Al2Pd8Ge (Immm) | r²SCAN | quadrupole coupling size (Ge) 11.2 MHz | highest NQR line (Ge) 1.86 MHz
InTi3O (Pm-3m) | r²SCAN | formation energy -1.25 eV/atom
CuSb2Xe4F20 (I-4) | r²SCAN+U+rVV10 | energy above hull 0.0 meV/atom | density 4.24 g/cm³ | formation energy with spin-orbit coupling -1.625 eV/atom
Zn3PtLi(201) (P213) | r²SCAN | work function 3.66 eV
CuLaO3 (Pm-3m) | GW (G0W0 from HSE06) | quasiparticle weight at valence top 0.74 | quasiparticle weight at conduction bottom 0.70
Sn5C3Ge2 (I-4m2) | WC | calculated band gap 0.00 eV
BiHgCsF6 (P312), neutral F monovacancy (V_F), 27-atom host supercell, chemical potentials taken from the elemental phases | HSE | formation energy 3.51 eV
Li4La3Ge4 (Immm) | r²SCAN | volume 21.5 Å³/atom; vs experiment: volume 21.33 Å³/atom (200 K, diffraction)